First-principles data

Experiment gives PtSbY (F-43m) a band gap of 0.16 eV (high-temperature resistivity).
Q: What does HSE give for half-Heusler PtSbY?
A: The calculated band gap is 0.9 eV.

Task: estimate the MACE-MPA-0 (machine-learned potential) result for tetragonal NiPdSi4 in #123 (remark: without LO-TO splitting).
Answer: ω_max(Γ) 304 cm-1

Q: What does r2SCAN+rVV10 give for NiAs-type ScTe?
A: The calculated band gap is 0.0 eV.

Task: estimate the r²SCAN result for UNiGa3 in I4mm.
Answer: calculated density 9.58 g/cm3, cohesive energy Ec 4.16 eV/atom and N(EF) 0.67 per eV per atom